| Compound | Symmetry | lab value | Method | Compression modulus [GPa] |
|---|---|---|---|---|
| tetragonal WRh2Cu | I4/mmm, #139 | - | r²SCAN | 280 |
| monoclinic Ti2TaW6 | C2/m, #12 | - | PET-OMat-S (machine-learned potential) | 230 |
| monoclinic Y2Ir2Si | C2/c, #15 | - | r²SCAN | 131 |
| SmCu4Ag | F-43m | - | r²SCAN | 116 |
| trigonal Mg2In2S2Se3 | P-3m1, #164 | - | PET-OMat-S+D3(BJ) (machine-learned potential) | 35 |
| monoclinic arsenic telluride | - | bulk modulus 24 GPa (powder, high-pressure X-ray diffraction) | SCAN, Reuss's bound, as under hydrostatic pressure | 17 |
| hexagonal calcium metaborate | P63, #173 | - | LDA | 171 |
| cubic Cs2HgGeCl6 | Fm-3m, #225 | - | PET-MAD-S 1.6 (machine-learned potential) | 31 |
| BaAg3Au2 | P6/mmm | - | r²SCAN | 74 |
| orthorhombic Ti2Ge3Si | Pmma, #51 | - | r²SCAN | 120 |
| trigonal LaCrWO6 | P-31c, #163 | - | r2SCAN+U | 148 |
| orthorhombic WIr5 | Cmmm, #65 | - | r²SCAN | 368 |